Computed values

Pt3S2Se4 [P3m1]; rVV10; volume: 21 Å³ per atom
Ag2SnTeSe2 [Cmc21, No. 36]; r2SCAN+rVV10; electron density of states mass: 0.053 m_e; effective density of conduction states at 300 K: 3.1e+17 per cm³; distance to the next conduction band: 0.72 eV; hole mass: 0.77 m_e; hole density of states mass: 1.3 m_e; effective density of valence states at 300 K: 3.9e+19 per cm³
SrIrO3 [Cmcm]; DFT-r2SCAN; volume: 12 Å³ per atom
FeSc2PuO8 [Cmmm, No. 65]; r2SCAN+U; hole mass (along c): 2.0 m_e; hole mass (along a): 3.6 m_e; hole mass (along b): 11 m_e
ordered PtSe0.25S0.75 [P-4m2, No. 115], 300 K; DFT-r2SCAN; lattice thermal conductivity within one 100 nm grain (a): 19 W/(m K); lattice thermal conductivity within one 100 nm grain (b): 19 W/(m K); lattice thermal conductivity within one 100 nm grain (c): 13 W/(m K)
pseudo-hollandite RbCr5Se8, 600 K; DFT-r2SCAN; lattice thermal conductivity within one 100 nm grain (a): 0.81 W/(m K); lattice thermal conductivity within one 100 nm grain (b): 1.8 W/(m K); lattice thermal conductivity within one 100 nm grain (c): 0.61 W/(m K)
SrMn2Bi2 [I4/mmm, No. 139], under 0.5 GPa; DFT-r2SCAN (remark: without LO-TO splitting); highest zone-center phonon frequency: 190 cm⁻¹
SrSnF4 [P4/mmm]; DFT-HSE06; computed least direct gap: 5.40 eV; computed band gap with spin-orbit coupling: 4.12 eV; computed least direct gap with spin-orbit coupling: 5.37 eV
Al3Si2(013) surface [Pmma, No. 51]; DFT-PBEsol; surface energy: 1.1 J/m²
Ca3SiO4Br2 [P-1, No. 2], free carriers (electrons); r2SCAN with spin–orbit coupling; Seebeck coefficient at 900 K (doping 1e+18 per cm³): -525 μV/K; Seebeck coefficient at 900 K (doping 1e+19 per cm³): -328 μV/K; Seebeck coefficient at 900 K (doping 1e+20 per cm³): -150 μV/K
HgZn2Te3(101) surface [Cc, No. 9]; r2SCAN+rVV10; surface energy: 0.4 J/m²
CaMn6As4 [P-6m2, No. 187]; DFT-r2SCAN; elastic constant (C11): 129 GPa; elastic constant (C12): 34.0 GPa; elastic constant (C13): 30.6 GPa; elastic constant (C33): 139 GPa; elastic constant (C44): 43.3 GPa
Pd6Cu2Sn [C2/m, No. 12]; DFT-r2SCAN; computed band gap: 0.0 eV
Ni3In [Pm-3m], -2.4% uniaxial strain along [001]; MACE-MPA-0 (machine-learned potential); volume: 13 Å³ per atom
RhRuS4 [P21/c, No. 14]; DFT-r2SCAN; formation energy: -0.6 eV per atom
silver diphosphide (AgP2) [P21/c, No. 14], temperature: 300; r2SCAN+rVV10; lattice thermal conductivity along c at 300 K by the Boltzmann equation in r2SCAN: 1.53 W/(m K)
Co3Ag7 [C2/m, No. 12]; DFT-PBEsol; density of states within about 0.2 eV of the Fermi level: 0.982 states/eV per atom; spin polarisation near the Fermi level: -70.72 %; largest spin moment on one atom: 1.778 μB
ordered Hg0.5Zn0.5Se [P-4m2, No. 115], under 3 GPa; DFT-r2SCAN; mean lattice thermal conductivity at 300 K: 1.399 W/(m K); lattice thermal conductivity across the c axis at 300 K: 1.638 W/(m K); lattice thermal conductivity along the c axis at 300 K: 0.921 W/(m K); mean lattice thermal conductivity at 300 K with a single isotope of each element: 1.409 W/(m K)
Lu2Al2GaN5 [R-3m, No. 166]; PBE0; elastic constant C33: 490.4 GPa; elastic constant C44: 110.7 GPa; Poisson's ratio (Hill average): 0.279; longitudinal speed of sound in a polycrystal: 6.624 km/s; transverse speed of sound in a polycrystal: 3.666 km/s; elastic Debye temperature: 554.7 K
ZrNiPb [F-43m]; DFT-r2SCAN; electron density of states mass: 1.7 m_e; effective density of conduction states at 300 K: 5.7e+19 per cm³; distance to the next conduction band: 1.49 eV; hole mass: 0.74 m_e; hole density of states mass: 2.2 m_e; effective density of valence states at 300 K: 8.3e+19 per cm³
Zn2(BO3)Br [R-3c, No. 167]; DFT-r2SCAN; quadrupole coupling size (B): 2.50 MHz; highest NQR line (B): 1.25 MHz; field gradient Vzz (O): -6.52 ×10²¹ V/m²; field gradient's asymmetry (O): 0.87; quadrupole coupling size (O): 4.03 MHz; highest NQR line (O): 1.09 MHz
NiSi64 [R-3m]; r2SCAN with spin–orbit coupling; valence spin splitting: 0.00 meV; valence spin splitting coefficient α: 0.00 eV Å; conduction spin splitting: 0.00 meV; conduction spin splitting coefficient α: 0.00 eV Å
Ca5VN5 [Pbcm, No. 57]; DFT-r2SCAN; volume: 15 Å³ per atom [expt.: volume = 15.46 Å³/atom (295 K, diffraction)]
Y3WO6(BO3) [P63, No. 173]; DFT-r2SCAN; mean phonon frequency (Y): 181 cm-1; mean phonon frequency (W): 200 cm-1; mean phonon frequency (B): 922 cm-1; mean phonon frequency (O): 465 cm-1